First-principles data

Crystal, Space group, Functional, Remark, Result, measured
BaIn2Te4, Cccm, HSE, -, "calculated smallest direct band-gap energy Eg,dir 1.88 eV", -
LaAgCdAs2, P3m1, r²SCAN, -, magnetic moment 0.00 μ_B/atom, -
Nowotny–Juza LiMgAs, -, r²SCAN, -, density ρ 3.02 g/cc; energy relative to competing phases -88 meV atom⁻¹; E_coh per atom 2.95 eV/atom, -
wurtzite zinc(II) sulfide, "P6₃mc, #186", HSE06@PBE, -, calculated VBM–CBM gap 3.49 eV, "band gap 3.91 eV (2H, 2 K, gap at Gamma)"
UMn₂Ge₂, "I4/mmm, #139", GGA-PBE, -, "largest atom-resolved magnetic moment 2.15 μB; μ_0M_s 0.19 T; abs((N_↑ − N_↓)/(N_↑ + N_↓)) at EF 66 %; lowest energy among non-FM spin configurations, referenced to FM -56 meV per magnetic atom", "saturation moment per atom 1.23 μB (single crystal, pulsed-field magnetisation along the easy c axis)"
MgHfN₂, "R3̄m, #166", r2SCAN+rVV10, -, density ρ 8.60 g/cc; E_coh per atom 6.25 eV/atom, -
CoPd₃Ni₂, "C2/m, #12", EAM (force field), -, minimum optical phonon frequency ω_min at the Γ point (imaginary modes negative) 73.87 cm-1, -
Pd₅InSe, "P4/mmm, #123", GGA-PBEsol, -, intrinsic resistivity at 300 K 23.1 μΩ·cm, -
TaZr₂TiN₄, "P4/mmm, #123", GGA-PBEsol, -, bulk modulus B 296 GPa, -
KNb₃S₆, "P2₁/m, #11", r²SCAN, -, magnetic moment 0.00 μ_B/atom, -
anti-bixbyite magnesium phosphide, -, GGA-PBE, doubtful: it includes the strain energy of another functional's geometry, E_form -0.61 eV/atom, "formation enthalpy -464.6 kJ/mol (298 K, relative to white phosphorus)"
IrSBr, Pmmn, r2SCAN+rVV10, -, electron density-of-states effective mass 2.20 m₀; lightest principal electron mass 0.07 m₀; effective electron mass mn* in the direction of largest mass 15.34 m₀; splitting between the lowest and next conduction bands at the conduction band minimum 0.34 eV; hole density-of-states effective mass 0.43 m₀; effective hole mass mh* along the direction of smallest mass 0.07 m₀, -